First-principles data

With HSE06, we obtain for two-layer pseudowollastonite (CaSiO₃) (C2/c, No. 15) ((001) in-plane biaxial strain of +2%) a calculated smallest direct gap of 6.460 eV. With r2SCAN+rVV10, we obtain for ZrB₁₂(111) on a Ru(0001) substrate an interfacial work of separation of 6.05 J/m², a shortest interfacial contact distance of 2.14 Å and a work function difference (film minus the substrate) of 1.05 eV. With r2SCAN, we obtain for Sc₅AgAl₄ (P4/mmm, No. 123) a bulk modulus K of 83 GPa. Calculations on the (101̄0) face of CoAl₆Ge₂ (P6̄2m, No. 189) (17.2 Å thick) with r2SCAN+rVV10 yield an E_vac − EF of 4.04 eV. With r2SCAN, we obtain for LaBiAl₂O₆ (Imm2, No. 44) a nearest-neighbour Al–O distance of 1.88 Å, a nearest-neighbour Bi–O distance of 2.36 Å and a nearest-neighbour La–O distance of 2.41 Å. With r2SCAN, we obtain for CaFe6Al6 (Immm) (remark: metallic, and in good metals electrons carry most of the heat) a bulk modulus divided by modulus of rigidity of 1.43, a longitudinal acoustic velocity of 6.78 km/s, a transverse wave speed cT of 4.08 km/s, a mean sound speed of 4.51 km/s, a θ_Debye of 554 K and a κ_min of 1.4 W/mK. With r2SCAN with spin–orbit coupling, we obtain for holes in AgMoO3F (P21/m) a thermoelectric power (TEP) at 600 K with doping of 1e+18 per cubic centimetre of 834 μV K⁻¹, a thermoelectric power (TEP) at 600 K with doping of 1e+19 per cubic centimetre of 636 μV K⁻¹, a thermoelectric power (TEP) at 600 K with doping of 1e+20 per cubic centimetre of 437 μV K⁻¹ and a thermoelectric power (TEP) at 600 K with doping of 1e+21 per cubic centimetre of 241 μV K⁻¹. Calculations on monolayer ZrSe₃ stacked on monolayer HfS₂ with r2SCAN+rVV10 with HSE06 band edges (remark: this method failed a lab check: barrier for holes) yield a valence band offset (bottom layer relative to the top layer) of -1.049 eV. Calculations on GaCl₃ (P1̄, No. 2) (at 1.5 GPa) with r2SCAN+D3(BJ) (remark: doubtful) yield an atomic volume of 24.3 A^3/atom. In experiments on GaCl3 (C2/m) at ambient pressure, the volume is 29.31 Å³/atom (diffraction). With r2SCAN, we obtain for Ti4Co7Si4 (P-43m) a volumetric mass density of 6.58 g/cm³, a ΔE vs. competing phases of 30 meV atom⁻¹, a cohesion energy of 5.35 eV atom⁻¹ and a total density of states (TDOS) at EF of 0.34 per eV per atom. Calculations on BaAg₄Al₄ (P4₂/nmc, No. 137) with r2SCAN yield a N(EF) of 0.40 per eV per atom. With the study of a defect (r2SCAN, against HSE06's band edges), we obtain for an interstitial chlorine atom in BeSiO₃ (Ibam, No. 72) a ΔHf of the defect at EF = E_VBM + Eg/2 in its most favorable growth limit of 4.18 eV and an interstitial incorporation energy of chlorine from its elemental phase, with the Fermi level at the centre of the band gap of 2.98 eV. With r2SCAN, we obtain for TaCrSiC3 (P3m1) (remark: without LO-TO splitting) a highest-frequency Γ mode without LO–TO splitting of 732 cm-1. Calculations on silicon replacing arsenic in chernovite-(Y) (YAsO₄) with r2SCAN with HSE06 band edges (remark: further charges may be stable) yield a (0/-1) acceptor level above the valence band of 1.82 eV and a (0/-1) acceptor level below the conduction band of 4.29 eV. Calculations on garnet-type La₃Sc₂Ga₃O₁₂ with r2SCAN yield a ΔE_hull of 0.0 meV atom⁻¹, a cohesion energy of 6.35 eV atom⁻¹ and a volumetric mass density of 5.67 g/cm³. Calculations on HfSe2 (P-3m1) (temperature: 300) with Boltzmann equation in r2SCAN+rVV10 yield a Tr(κL)/3 at 300 K from DFT (r2SCAN) and the Boltzmann transport equation of 8.35 W/mK, a lattice thermal conductivity along the least conductive direction at 300 K (BTE, r2SCAN) of 2.21 W/mK, a r2SCAN Boltzmann-transport lattice thermal conductivity anisotropy (highest/lowest direction) at 300 K of 5.15, a r2SCAN BTE mode-averaged phonon linewidth normalized by frequency at 300 K of 2.76 % and a ratio of coherence conductivity κc to total lattice thermal conductivity κL at 300 K (BTE with the r2SCAN functional) of 0.84 %. Calculations on CoNi₁₄Al (Amm2, No. 38) with r2SCAN yield a nearest-neighbour Co–Ni distance of 2.45 Å, a Ni–Ni nearest-neighbor distance of 2.46 Å and a nearest-neighbour Ni–Al distance of 2.47 Å. With HSE06, we obtain for MnPSe3 (R-3) a calculated smallest direct band-gap energy Eg,dir of 2.44 eV. As measured, it has a band gap of 2.5 eV. Calculations on a neutral interstitial oxygen atom in Ga₄Al₃As₇ (C2, No. 5) (relative to the pure elements, supercell of 28 atoms) with MACE-MPA-0+D3(BJ) (machine-learned potential) yield a defect formation energy of -1.87 eV. Calculations on Sr₃ScIrO₆ (R3̄c, No. 167) with r2SCAN yield a bandgap pressure coefficient αP of 11.8 meV/GPa, a calculated ∂Eg/∂(ln V) of -1.48 eV, a calculated dE_g^dir/d ln V of -1.48 eV and a bulk modulus of elasticity of 125 GPa. Calculations on KFeAlH₆ (P312, No. 149) (constrained to the KOsAlH₆ lattice) with r2SCAN yield an electron band mass of 1.41 mₑ. Calculations on Si₇Ge₂Sn₅ (R3m, No. 160) (at 4 GPa) with GW (G0W0@r2SCAN) yield a calculated band gap of 0.65 eV. Calculations on Sc₂Pd₄Sn₃ (P3̄m1, No. 164) with r2SCAN (remark: metallic, and in good metals electrons carry most of the heat) yield a bulk modulus divided by modulus of rigidity of 6.45, a longitudinal acoustic velocity of 4.03 km/s, a transverse wave speed cT of 1.44 km/s, a mean sound speed of 1.64 km/s, a θ_Debye of 185 K and a κ_min of 0.55 W/mK. Calculations on NaPuMo₂O₈ (I4̄, No. 82) with r2SCAN yield a μ_Pu of 4.42 μB.